First-principles data

formula; symmetry; system; method; remark; result; observed
NiPd₂S₂; Ibam, orthorhombic; -; DFT-r2SCAN; -; "energy above hull 112 meV/atom; cohesive energy 4.05 eV/atom; states at Fermi level 0.63 per eV per atom; unenhanced Sommerfeld coefficient 7.45 mJ/(mol K²); density 7.68 g/cm³"; -
CoPtCuAl₆; P4mm, tetragonal; -; PBEsol+DMFT; -; electronic heat capacity coefficient γ 11.115 mJ/(mol K²); -
Hf₅Ru₄Al; P4/mmm, tetragonal; -; DFT-r2SCAN; -; "energy above hull 63 meV/atom; cohesive energy 6.78 eV/atom; states at Fermi level 0.48 per eV per atom; unenhanced Sommerfeld coefficient 11.4 mJ/(mol K²); density 12.79 g/cm³; formation energy with spin-orbit coupling -0.732 eV/atom"; -
Zr₂Ni₆Si; C2/m, monoclinic; -; DFT-r2SCAN; -; "energy above hull 19 meV/atom; cohesive energy 5.46 eV/atom; states at Fermi level 0.68 per eV per atom; unenhanced Sommerfeld coefficient 14.40 mJ/(mol K²); density 8.15 g/cm³"; -
HfWO₅; P-1, triclinic; -; PET-MAD, harmonic, at constant volume, on a structure that the potential relaxed and DFT didn't; -; harmonic heat capacity at 298 K by a learned potential 130.9 J/(mol K); -
Pd₅Se(100) slab; C2/m, monoclinic; 7.7 Å thick film; PBEsol+DMFT; -; electronic heat capacity coefficient γ 16.038 mJ/(mol K²); -
SmMg₂H₇; P4₁2₁2, tetragonal; -; DFT-r2SCAN; -; "vibrational entropy (50 K) 9 J/(mol K); vibrational entropy (100 K) 30 J/(mol K); vibrational entropy (200 K) 72 J/(mol K); vibrational entropy (298 K) 108 J/(mol K); vibrational entropy (600 K) 211 J/(mol K); vibrational entropy (1000 K) 316 J/(mol K)"; -
MnRu₃Si₂; P4/mmm, tetragonal; -; DFT-r2SCAN; -; "energy above hull 61 meV/atom; cohesive energy 5.79 eV/atom; states at Fermi level 0.43 per eV per atom; unenhanced Sommerfeld coefficient 6.06 mJ/(mol K²); density 9.01 g/cm³"; -
Sr₂CoRuO₆; C2/m, monoclinic; -; r2SCAN+U; -; "vibrational entropy (50 K) 14 J/(mol K); vibrational entropy (100 K) 57 J/(mol K); vibrational entropy (200 K) 148 J/(mol K); vibrational entropy (298 K) 222 J/(mol K); vibrational entropy (600 K) 376 J/(mol K); vibrational entropy (1000 K) 499 J/(mol K)"; -
kotulskite (PdTe); -; under biaxial strain of -1.2% in the (10-10) plane; PBEsol+DMFT; -; electronic heat capacity coefficient γ 2.456 mJ/(mol K²); PdTe (P63/mmc): Sommerfeld coefficient = 6.3 mJ/(mol K²) (below 10 K, from the heat capacity, on a polycrystal)
ordered Zr₀.₂₅Ti₀.₇₅Pd₃; P4/mmm, tetragonal; -; DFT-r2SCAN; -; "energy above hull 14 meV/atom; cohesive energy 5.00 eV/atom; states at Fermi level 0.30 per eV per atom; unenhanced Sommerfeld coefficient 2.84 mJ/(mol K²); density 10.42 g/cm³"; -
CaTi4Sn3O12; Pmmn; -; r2SCAN, harmonic; -; "ratio of the lowest phonon gap's upper edge to its lower (1 if there is no gap) by r2SCAN 1; zero-point energy by r2SCAN 62.4 meV per atom; vibrational entropy at 298 K by r2SCAN 428 J/(mol K)"; -
Mg₂PdO₄; Cmmm, orthorhombic; -; DFT-r2SCAN; -; "isochoric heat capacity (50 K) 8.4 J/(mol K); isochoric heat capacity (100 K) 35.0 J/(mol K); isochoric heat capacity (200 K) 93.1 J/(mol K); isochoric heat capacity (298 K) 127.4 J/(mol K); isochoric heat capacity (600 K) 160.3 J/(mol K); isochoric heat capacity (1000 K) 169.4 J/(mol K)"; -
ZrFe₄Al₈; I4/mmm, tetragonal; external pressure of 5 GPa; PBEsol+DMFT; -; electronic heat capacity coefficient γ 138.8 mJ/(mol K²); -
K7ZrP4; Pmn21; -; r2SCAN+rVV10; -; "energy above hull 2 meV/atom; cohesive energy 2.82 eV/atom; states at Fermi level 0.79 per eV per atom; unenhanced Sommerfeld coefficient 22.4 mJ/(mol K²); density 2.20 g/cm³"; -
TaW₂Ru; F-43m, cubic; -; PBEsol+DMFT; -; electronic heat capacity coefficient γ 6.984 mJ/(mol K²); -
V₄Mn; I4/m, tetragonal; double counting: fixed, bands: r2scan, kelvin: 600; r2SCAN+DMFT at 600 K with a fixed double counting; -; "magnetic ions' share of the states at the poorer edge of the gap by DMFT, taken as 0 if there is no gap or a wide band sets it 0.00 %; electronic heat capacity coefficient by DMFT 15.5 mJ/(mol K²)"; -
Zr₂TiPt₄Si₄; Immm, orthorhombic; uniaxial [010] strain of -1.2%; PBEsol+DMFT; -; electronic heat capacity coefficient γ 7.40 mJ/(mol K²); -
Ca2Ir2Cu; Immm; -; DFT-r2SCAN; -; "energy above hull 1 meV/atom; cohesive energy 4.87 eV/atom; states at Fermi level 0.34 per eV per atom; unenhanced Sommerfeld coefficient 4.00 mJ/(mol K²); density 8.74 g/cm³; formation energy with spin-orbit coupling -0.400 eV/atom"; -
Sr3CaIr; C2/c; -; r2SCAN+rVV10; -; "energy above hull 67 meV/atom; cohesive energy 3.25 eV/atom; states at Fermi level 0.55 per eV per atom; unenhanced Sommerfeld coefficient 6.50 mJ/(mol K²); density 3.97 g/cm³; formation energy with spin-orbit coupling -0.096 eV/atom"; -
AgSbSe₃; C2/m, monoclinic; -; r2SCAN+rVV10; -; "energy above hull 59 meV/atom; cohesive energy 2.95 eV/atom; states at Fermi level 0.57 per eV per atom; unenhanced Sommerfeld coefficient 6.70 mJ/(mol K²); density 5.80 g/cm³; formation energy with spin-orbit coupling -0.129 eV/atom"; -
Rb₂CuBrCl₂I; Amm2, orthorhombic; -; PBEsol+DMFT; not the ground state; electronic heat capacity coefficient γ 13.916 mJ/(mol K²); -
Sr₂AgBi₂; C2/m, monoclinic; -; r2SCAN+rVV10; -; "energy above hull 71 meV/atom; cohesive energy 3.20 eV/atom; states at Fermi level 0.14 per eV per atom; unenhanced Sommerfeld coefficient 1.65 mJ/(mol K²); density 7.28 g/cm³; formation energy with spin-orbit coupling -0.752 eV/atom"; -
Ba₃Ta₂N₅F₂; I4/mmm, tetragonal; -; DFT-r2SCAN; -; "energy above hull 66 meV/atom; cohesive energy 5.91 eV/atom; states at Fermi level 0.18 per eV per atom; unenhanced Sommerfeld coefficient 5.0 mJ/(mol K²); density 7.54 g/cm³; formation energy with spin-orbit coupling -1.927 eV/atom"; -
Ti₄AlC₂O; P-6m2, hexagonal; -; PBEsol+DMFT; -; electronic heat capacity coefficient γ 8.888 mJ/(mol K²); -
SrScSb; I4/mmm, tetragonal; -; r2SCAN+rVV10; -; "energy above hull 26 meV/atom; cohesive energy 3.98 eV/atom; states at Fermi level 0.65 per eV per atom; unenhanced Sommerfeld coefficient 4.62 mJ/(mol K²); density 4.69 g/cm³; formation energy with spin-orbit coupling -0.992 eV/atom"; -
TiPt₄Al₃; Pmma, orthorhombic; -; DFT-r2SCAN; -; "energy above hull 77 meV/atom; cohesive energy 5.78 eV/atom; states at Fermi level 0.42 per eV per atom; unenhanced Sommerfeld coefficient 7.92 mJ/(mol K²); density 12.83 g/cm³; formation energy with spin-orbit coupling -0.984 eV/atom"; -
ScV3O9; C2/c; -; DFT-r2SCAN; -; "vibrational entropy (50 K) 30 J/(mol K); vibrational entropy (100 K) 83 J/(mol K); vibrational entropy (200 K) 186 J/(mol K); vibrational entropy (298 K) 272 J/(mol K); vibrational entropy (600 K) 458 J/(mol K); vibrational entropy (1000 K) 611 J/(mol K)"; -
ScAu2Sn; Fm-3m; -; DFT-r2SCAN; -; "energy above hull 108 meV/atom; cohesive energy 4.11 eV/atom; states at Fermi level 0.33 per eV per atom; unenhanced Sommerfeld coefficient 3.12 mJ/(mol K²); density 11.81 g/cm³; formation energy with spin-orbit coupling -0.577 eV/atom"; -
NbRuRhZn; F-43m, cubic; -; DFT-r2SCAN; -; "energy above hull 0.0 meV/atom; cohesive energy 5.42 eV/atom; states at Fermi level 0.10 per eV per atom; unenhanced Sommerfeld coefficient 0.92 mJ/(mol K²); density 10.36 g/cm³"; -
Tl3Cr2HfSe6; C2/m; -; DFT-r2SCAN; -; "energy above hull 17 meV/atom; cohesive energy 3.76 eV/atom; states at Fermi level 0.20 per eV per atom; unenhanced Sommerfeld coefficient 5.8 mJ/(mol K²); density 7.65 g/cm³; formation energy with spin-orbit coupling -0.839 eV/atom"; -
LaFe9Ge4; I4/mcm; -; DFT-r2SCAN; -; "energy above hull 38 meV/atom; cohesive energy 4.57 eV/atom; states at Fermi level 0.61 per eV per atom; unenhanced Sommerfeld coefficient 20.3 mJ/(mol K²); density 7.61 g/cm³"; -